Measurements on Cl2Ni (R-3m) find an ordered moment of 2.11 μB (for Ni).
Task: estimate the r²SCAN result for CdCl2-type Cl2Ni.
Answer: spin moment per Ni atom 1.60 μ_B